Simulation summary

According to HSE06, RbYCo₂Cl₈ (#12) has a largest magnitude of the magnetisation integrated over one Co-centred atomic sphere of 2.58 μB.
At the HSE06 level, CaMg₁₄VO₁₆ (#47) shows a largest magnitude of the magnetisation integrated over one V-centred atomic sphere of 2.15 μB.
According to HSE06, TlCu(CO₃)(OH) (#176) has a largest magnitude of the magnetisation integrated over one Cu-centred atomic sphere of 0.77 μB.
At the HSE06 level, SrMn₂O₄ (#57) shows a largest magnitude of the magnetisation integrated over one Mn-centred atomic sphere of 3.28 μB.
At the HSE06 level, Tl3InV2F9 (C2/m) shows a largest magnitude of the magnetisation integrated over one V-centred atomic sphere of 1.86 μB.
At the HSE06 level, CsMnPuI₆ (#149) shows a largest magnitude of the magnetisation integrated over one Pu-centred atomic sphere of 4.90 μB and a largest magnitude of the magnetisation integrated over one Mn-centred atomic sphere of 4.63 μB.
According to HSE06, Rb₂CaFeF₆ (#139) has a largest magnitude of the magnetisation integrated over one Fe-centred atomic sphere of 3.46 μB.
According to HSE06, CeMo3(BO3)4 (R32) has a largest magnitude of the magnetisation integrated over one Mo-centred atomic sphere of 1.75 μB and a largest magnitude of the magnetisation integrated over one Ce-centred atomic sphere of 0.95 μB.
At the HSE06 level, CeNb₂VO₈ (#65) shows a largest magnitude of the magnetisation integrated over one V-centred atomic sphere of 1.50 μB and a largest magnitude of the magnetisation integrated over one Ce-centred atomic sphere of 0.92 μB.
According to HSE06, CsYbS₂ (#194) has a largest magnitude of the magnetisation integrated over one Yb-centred atomic sphere of 0.97 μB.
At the HSE06 level, LTT Pr₂NiO₄ (remark: 4f moments left out) shows a largest magnitude of the magnetisation integrated over one Ni-centred atomic sphere of 1.63 μB.
According to HSE06, MgAl₂VO₆ (#1) has a largest magnitude of the magnetisation integrated over one V-centred atomic sphere of 0.77 μB.
When MnO2 (rutile, P42/mnm) is measured, the ordered moment is 2.34 μB (for Mn, neutron scattering). At the HSE06 level, MnO2 (I4/m) shows a largest magnitude of the magnetisation integrated over one Mn-centred atomic sphere of 2.61 μB.
According to HSE06, Rb₃Sr₂UO₆ (#12) has a largest magnitude of the magnetisation integrated over one U-centred atomic sphere of 0.90 μB.
According to HSE06, YCrI₆ (#5) has a largest magnitude of the magnetisation integrated over one Cr-centred atomic sphere of 3.20 μB.
According to HSE06, K₂AgNiCl₆ (#87) has a largest magnitude of the magnetisation integrated over one Ni-centred atomic sphere of 1.62 μB and a largest magnitude of the magnetisation integrated over one Ag-centred atomic sphere of 0.35 μB.
At the HSE06 level, CsRbVSe₃ (#12) shows a largest magnitude of the magnetisation integrated over one V-centred atomic sphere of 0.80 μB.
According to HSE06, CsK₂OsO₄ (#119) has a largest magnitude of the magnetisation integrated over one Os-centred atomic sphere of 0.34 μB and a largest magnitude of the magnetisation integrated over one O-centred atomic sphere of 0.22 μB.
According to HSE06, Li₆V₂O₇ (#2) has a largest magnitude of the magnetisation integrated over one V-centred atomic sphere of 0.75 μB.
According to HSE06, Sc₃CNS (#164) has a largest magnitude of the magnetisation integrated over one C-centred atomic sphere of 0.14 μB.
According to HSE06, Li4FeW2SbO12 (P1) has a largest magnitude of the magnetisation integrated over one Fe-centred atomic sphere of 4.00 μB.
According to HSE06, TlSrFe₂Br₈ (#1) has a largest magnitude of the magnetisation integrated over one Fe-centred atomic sphere of 3.91 μB and a largest magnitude of the magnetisation integrated over one Br-centred atomic sphere of 0.17 μB.